Simulation summary

compound	symmetry	system	lab value	functional	result
hexagonal hafnium diboride	-	-	-	r2SCAN meta-GGA	near-Fermi-level density of states (DOS, window half-width ≈ 0.4 eV) 0.085 states/eV per atom
Ir3Hf	Pm-3m	+1.2% (001) biaxial strain	unstrained Ir3Hf (Pm-3m): volume = 15.13 Å³/atom (diffraction)	r2SCAN meta-GGA	average volume per atom 15.5 Å3/atom
Rb2PdAs2	Cmcm	temperature: 600	-	self-consistent phonons (a learned potential corrected by r2SCAN+rVV10, on DFT's structure as the potential relaxed it when warm)	SCPH stabilisation temperature with a machine-learned force field corrected to the r2SCAN level 0.0 K
YbZnSi	P63/mmc	-	-	r2SCAN meta-GGA	average volume per atom 19.4 Å3/atom
PtSrF6	R-3	-	-	r2SCAN meta-GGA	average volume per atom 15.7 Å3/atom
Cu2O containing 10^18 Na atoms/cm³, grown at 1100 °C and anion richness 1 (0 = anion-poor, 1 = anion-rich)	-	-	-	VASP (PBEsol)	EA − EV 0.145 eV
1T-hafnium(IV) sulfide	P-3m1	isolated sheet, 3-layer	-	rev-vdW-DF2	cleavage energy Ecl 0.36 J/m^2
GaAl2N3	P3m1	-	GaAl2N3 (alloy, P63mc): band gap = 4.87 eV (film, optical transmittance and reflectance)	DFT-LDA	calculated lowest direct band-gap energy E_dir 3.017 eV
RuNaAs	P4/nmm	-	-	r2SCAN meta-GGA	volumetric mass density 5.78 g cm⁻³; formation energy ΔEcp relative to the most competing phases -69 meV/atom; atomisation energy per atom 3.91 eV/atom; Fermi-level density of states 0.26 per eV per atom
HfRb2CsF7	P4/mbm	-	-	r2SCAN meta-GGA	average volume per atom 19.5 Å3/atom
Be4Na3As4	P-6m2	wavelength: 1550, thickness: 10	-	PBE, from the optical spectrum	Drude plasma energy ħω_p 2.64 eV
germanium	Cmcm	-	-	CHGNet 0.3.0 (machine-learned potential)	minimum optical phonon frequency ω_min at the Γ point (imaginary modes negative) 17.50 cm^-1